Calculated properties

At the r2SCAN0 level, Cd6Hg2Se5Te3 (P3m1) shows a calculated bandgap energy of 1.19 eV.

At the r2SCAN level, Cu₂Ge₂O₅ (P2/m, No. 10) shows a calculated bandgap energy of 0.74 eV.

At the HSE06 level, Na2Mn3Br8 (R-3m) shows a calculated bandgap energy of 4.41 eV.

According to r2SCAN, Hf₂CuZn₆ (P3̄m1, No. 164) has a calculated bandgap energy of 0.00 eV.

According to HSE06, KZnScS3 (Cmcm) has a calculated bandgap energy of 3.17 eV.

At the HSE06 level, HgCd4S5 (I-4) shows a calculated bandgap energy of 1.73 eV.

At the HSE06 level, wurtz-kesterite Li₂ZnSnS₄ shows a calculated bandgap energy of 3.37 eV. Measurements on Li2ZnSnS4 (Pc) find a band gap of 2.87 eV (powder, diffuse reflectance).

At the HSE06 level, Sr₅Bi₆NiO₁₂Br₆ (Amm2, No. 38) shows a calculated bandgap energy of 3.35 eV.

According to HSE06, hexagonal BiPO₄ (P3₁21, No. 152) has a calculated bandgap energy of 5.78 eV. When BiPO4 (P21/c) is measured, the band gap is 3.92 eV (powder, diffuse reflectance).

According to r2SCAN, Na4CdAs2 (R-3m) (-1.2% biaxial strain in the (0001) plane) has a calculated bandgap energy of 0.83 eV.

At the HSE06 level, NiCr₂O₆ (P1̄, No. 2) shows a calculated bandgap energy of 2.52 eV.

According to r2SCAN, In₂SiB₆O₁₂ (R3̄, No. 148) has a calculated bandgap energy of 3.92 eV.

According to HSE06, TlSiF₅ (Imm2, No. 44) has a calculated bandgap energy of 6.53 eV.

According to HSE06, 3C-Ag (-2% axial strain in the [110] direction) has a calculated bandgap energy of 0.00 eV. Experimentally, unstrained Ag (Fm-3m) has a band gap of 0 eV (a metal, no gap).

At the HSE06 level, K₂UB₂O₇ (C2/c, No. 15) shows a calculated bandgap energy of 4.25 eV.

At the HSE06 level, RbAu(SO4)2 (C2/m) shows a calculated bandgap energy of 2.96 eV.

At the r2SCAN level, Hf₄AuC₂As (P6̄m2, No. 187) shows a calculated bandgap energy of 0.00 eV.

According to HSE06, GaAl₅P₅As (Cm, No. 8) (ε_biax = +1% in the (001) plane) has a calculated bandgap energy of 2.16 eV.

At the HSE06 level, the (11-20) surface of CdHgSSe (P3m1) (4.2 Å film) shows a calculated bandgap energy of 2.72 eV.

According to HSE06, Cu₂CdGeS₂Te₂ (Fmm2, No. 42) has a calculated bandgap energy of 0.84 eV.

According to HSEsol, the (100) surface of NaLiSeO₄ (I4̄, No. 82) (13.2 Å thick film) has a calculated bandgap energy of 5.78 eV.

At the HSE06 level, Cd₄HgTe₅ (R3m, No. 160) (shear strain of +1.5% between the [112̄0] and [0001] directions) shows a calculated bandgap energy of 0.97 eV. Experiment gives unstrained Cd4HgTe5 (alloy, F-43m) a band gap of 1.05 eV (300 K, optical transmission).

At the HSE06 level, EuLa2Ga3 (P4/mmm) shows a calculated bandgap energy of 0.00 eV.

According to SOGGA, SrGeBr₆ (R3̄m, No. 166) has a calculated bandgap energy of 0.56 eV.